First-principles data

Al2CoFe (space group Fm-3m) (P = 10 GPa) was studied in PET-OMAD-S (machine-learned potential), where its atomic volume equals 10.8 Å³/atom.
As2SbTe3 (space group P-3m1) was studied in rev-vdW-DF2, where its atomic volume equals 28.6 Å³/atom.
Within DFT (r2SCAN), Ag2AuZn7 (space group Cm) is found to have an atomic volume of 15.7 Å³/atom.
C6H4BrNO3 (space group P21/c) (at 1 GPa) was studied in r2SCAN+D3(BJ), where its atomic volume equals 11.0 Å³/atom. In experiments on C6H4BrNO3 (P21/c) at ambient pressure, the volume is 12.58 Å³/atom (293 K, diffraction).